DFT results

Compound & Symmetry & System & Functional & Electronic specific heat coefficient C$_{el}$/T [mJ/(mol K²)] & experiment \\
\hline
RuFeP$_{2}$ & Pmc2$_{1}$ & - & PBEsol+DMFT & 8.164 & - \\
BC$_{2}$V$_{6}$ & R-3 & (0001)-plane biaxial strain: -0.5% & PBEsol+DMFT & 22.842 & - \\
HfTiAu2 & P4mm & - & PBEsol+DMFT & 5.336 & - \\
RuCo$_{3}$ & P-6m2 & - & PBEsol+DMFT & 47.68 & - \\
3R-NbS$_{2}$ & - & - & PBEsol+DMFT & 7.401 & NbS2 (P63/mmc): Sommerfeld coefficient = 18.39 mJ/(mol K²) (below 10 K, from the heat capacity, on a polycrystal) \\
SrCu$_{3}$O$_{4}$ & Cmmm & - & PBEsol+DMFT & 25.184 & - \\
Cu$_{3}$HgCo$_{4}$S$_{8}$ & R-3m & - & PBEsol+DMFT & 18.85 & - \\
Nb$_{2}$MnFeIr$_{2}$Al$_{2}$ & P-4m2 & (001)-plane biaxial strain: +1.5% & PBEsol+DMFT & 34.048 & - \\
Y$_{2}$ZnNi$_{3}$ & R-3m & - & PBEsol+DMFT & 9.594 & - \\
TiCu$_{2}$Al & P6$_{3}$/mmc & (0001)-plane biaxial strain: +0.75% & PBEsol+DMFT & 4.580 & - \\
L12 TiCo3 & Pm-3m & +1.5% biaxial strain in the (001) plane & PBEsol+DMFT & 23.664 & - \\
Co2Rh2NiAg & Amm2 & - & PBEsol+DMFT & 89.88 & - \\
CoCu$_{3}$In$_{2}$ & Cm & - & PBEsol+DMFT & 21.198 & - \\
VP4 & C2/c & +1.5% biaxial strain in the (100) plane & PBEsol+DMFT & 10.310 & - \\
CoNi$_{3}$ & R-3m & (0001)-plane biaxial strain: +2.4% & PBEsol+DMFT & 80.44 & - \\
NbMoWReSe$_{8}$ & Pmm2 & (010)-plane biaxial strain: +1.5% & PBEsol+DMFT & 14.24 & - \\
ScMo$_{2}$Al$_{3}$In & Fmm2 & - & PBEsol+DMFT & 9.023 & - \\
VMnCoSi(110) surface & F-43m & 7.9 Å thick & PBEsol+DMFT & 10.528 & - \\
CuAl2-type FeGe$_{2}$ & - & (110)-plane biaxial strain: +2.4% & PBEsol+DMFT & 35.10 & - \\
Mn$_{5}$Ni & P-62m & - & PBEsol+DMFT & 29.778 & - \\
L10 CoPt & P4/mmm & - & PBEsol+DMFT & 36.00 & - \\
Mn$_{3}$Rh & Pm-3m & (001)-plane biaxial strain: +2.25% & PBEsol+DMFT & 59.16 & - \\
LaCoGaSi & Cmcm & - & PBEsol+DMFT & 9.716 & - \\
ZrMoSi & I4/mmm & - & PBEsol+DMFT & 3.789 & - \\
CoPTe & Pmn21 & (100) surface, 7.2 Å film & PBEsol+DMFT & 4.704 & - \\
hexagonal FeGe & P6/mmm & (10-10)-plane biaxial strain: -1.5% & PBEsol+DMFT & 40.64 & FeGe (P213): Sommerfeld coefficient = 10.6 mJ/(mol K²) (at low temperatures, from the heat capacity, on single crystals) \\
D019 Ni$_{3}$In & - & external pressure of 12 GPa & PBEsol+DMFT & 24.028 & Ni3In (P63/mmc): Sommerfeld coefficient = 51.6 mJ/(mol K²) (with the phonons' share taken from Ni₃Sn, at a low temperature, from the heat capacity, on a sintered polycrystal) \\
TiNbGaC & P-6m2 & - & PBEsol+DMFT & 3.104 & - \\
Pd$_{5}$Ag & P4/mmm & - & PBEsol+DMFT & 28.764 & - \\
SmCoSi & P4/nmm & - & PBEsol+DMFT & 7.593 & - \\
W4Mo3 & R-3m & -2.4% biaxial strain in the (0001) plane & PBEsol+DMFT & 8.295 & - \\
Ti6AgSn & P-6m2 & - & PBEsol+DMFT & 26.960 & - \\